First-principles data

DFT-PBEsol predicts that Nb2Co21C6 (Fm-3m) has an atomic volume of 9.3 Å3/atom.

DFT-r2SCAN predicts that Nb2Pd9Cu (P4/mmm) has an atomic volume of 14.9 Å3/atom.

DFT-r2SCAN predicts that Tc2O3F2 (P-1) has an atomic volume of 11.7 Å3/atom.

r²SCAN+U predicts that SrCoSbO5 (C2/c) has an atomic volume of 13.4 Å3/atom.

DFT-r2SCAN gives Au4Cu4Ge (I4/mmm) an atomic volume of 15.0 Å3/atom.

DFT-PBEsol gives TiZnIn2 (P4/mmm) an atomic volume of 18.1 Å3/atom.

DFT-r2SCAN gives BaSrCa14 (Amm2) an atomic volume of 45.3 Å3/atom.

DFT-PBEsol gives Mo5S6 (P-31c) an atomic volume of 14.9 Å3/atom.

revTPSS gives NaAsSe2 (Pbca) an atomic volume of 26.7 Å3/atom. Experiment gives it a volume of 26.13 Å³/atom (diffraction).

DFT-r2SCAN predicts that TaBP2O9 (P2/c) has an atomic volume of 11.6 Å3/atom.

r²SCAN+rVV10 gives Pd2S (I-42d) an atomic volume of 16.4 Å3/atom.

DFT-PBEsol predicts that La4Ni3PtO10 (P-1) (-2% biaxial strain in the (001) plane) (remark: doubtful) has an atomic volume of 12.3 Å3/atom.

DFT-r2SCAN predicts that La2CuZn4Al3 (P-4m2) has an atomic volume of 19.6 Å3/atom.

DFT-r2SCAN gives 6H-BaTcO3 (P63/mmc) an atomic volume of 13.6 Å3/atom.

DFT-r2SCAN gives ZrCo2Ni (Cmcm) an atomic volume of 13.3 Å3/atom.

DFT-r2SCAN gives La2PdAl (P4/mmm) an atomic volume of 26.2 Å3/atom.

DFT-r2SCAN predicts that a randomly mixed alloy of Cr0.5Zn0.5Pt3 (Pm-3m) has an atomic volume of 14.8 Å3/atom.

SCAN gives Ca6ZrS8 (Fm-3m) an atomic volume of 23.9 Å3/atom.

r²SCAN+U predicts that FeAm2SbO7 (Imma) has an atomic volume of 12.8 Å3/atom.

r²SCAN+rVV10 gives NaCuTe (P63/mmc) an atomic volume of 23.2 Å3/atom. In experiments on NaCuTe (P4/nmm), the volume is 22.73 Å³/atom (diffraction).

DFT-r2SCAN predicts that strontium oxyorthosilicate (Sr3SiO5) (I4/mcm) has an atomic volume of 14.2 Å3/atom. Experiment gives Sr3SiO5 (P4/ncc) a volume of 14.32 Å³/atom (diffraction).

DFT-r2SCAN gives BaMgSn2Te4 (P2/m) an atomic volume of 34.2 Å3/atom.

DFT-r2SCAN predicts that Zr2PtPd (P21/m) has an atomic volume of 19.1 Å3/atom.

DFT-r2SCAN predicts that Sn3InN (Pm-3m) has an atomic volume of 22.2 Å3/atom.